Computed values

intermetallic ScCo2Sn (No. 123)
functional: r²SCAN
elastic tensor component C13: 88.76 GPa
elastic tensor component C33: 216.0 GPa
elastic tensor component C44: 81.30 GPa
largest local magnetic moment (spin contribution): 0.928 Bohr magnetons
Poisson's ratio νH in the Hill approximation: 0.256
longitudinal wave velocity of the polycrystalline aggregate: 5.550 km/s
lab value: ScCo2Sn (Fm-3m): ordered moment 0.55 μB (for Co, magnetization at 5 K)

Ge2Te3 (P-31m)
functional: HSE
computed bandgap energy: 0.90 eV

Ni3Sn4 (C2/m), +3.6% shear strain between [010] and [100]
functional: HSE
density of states N(E) averaged over approximately EF ± 0.2 eV: 0.294 states/eV per atom
ΔE vs. the undeformed cell: 3.734 meV atom⁻¹
τ: 1.944 GPa

Mn3Al2Si3O12 garnet
functional: optB86b-vdW
μ_spin(Mn): 4.25 Bohr magnetons

α-Mn-type Zr5Re24
functional: r²SCAN
bulk modulus: 316 GPa

FeNbMoO6 (iron niobium molybdenum oxide) (No. 102)
functional: r²SCAN+U
DOS effective mass md* of the conduction band: 6.5 m_0
conduction band effective density of states Nc at room temperature: 4.2e+20 per cm³
E(next same-spin CB) − E(lowest CB): 0.00 eV
hole mass: 7.4 m_0
mdh*: 19 m_0
effective density of states for holes at room temperature: 2e+21 per cm³

AsP (No. 156), two-dimensional (2D) nanosheet, 1-layer-thick film
functional: rVV10
energy of cleavage: 0.36 J/m2

Sr3W2O9 (strontium tungsten oxide) (No. 15), carbon replacing oxygen, 8f lattice site located at 0.24, 0.43, 0.26
functional: r²SCAN with HSE06 band edges
photoluminescence linewidth at room temperature for recombination of a valence-band hole with the defect in charge state +1: 0.74 eV

intermetallic LiMn2In (No. 216)
functional: r²SCAN
formation enthalpy: -0.14 eV per atom

ZnGaAlSe4 (zinc gallium aluminum selenide) (No. 82)
functional: r²SCAN
bulk modulus: 45 GPa

intermetallic Zr3FeRh2 (No. 123)
functional: r²SCAN
width of the hyperbolic region: 0.00 eV
mean imaginary dielectric constant ε₂ due to interband transitions at wavelengths of 800 to 2500 nm: 34

YWB4 (yttrium tungsten boride) (No. 55)
functional: r²SCAN
formation enthalpy: -0.64 eV per atom

GaCrTeO6(110) (No. 102), top layer 3 O, then Ga2Cr2Te2O6
functional: r²SCAN+U
computed Eg(surface): 0.82 eV

Sc4SbBi3 (No. 13)
functional: HSE
formation enthalpy: -0.94 eV per atom

Ba2EuRuO6 (barium europium ruthenium oxide) (No. 12)
functional: r²SCAN
DOS effective mass md* of the conduction band: 5.9 m_0
conduction band effective density of states Nc at room temperature: 3.6e+20 per cm³
E(next same-spin CB) − E(lowest CB): 0.83 eV
hole mass: 1.8 m_0
mdh*: 1.6 m_0
effective density of states for holes at room temperature: 5.2e+19 per cm³

Na2SrV2O7 (R32)
functional: r²SCAN
energy above the convex hull: 71 meV atom⁻¹
cohesive energy Ec: 5.39 eV per atom
density: 2.61 g/cm3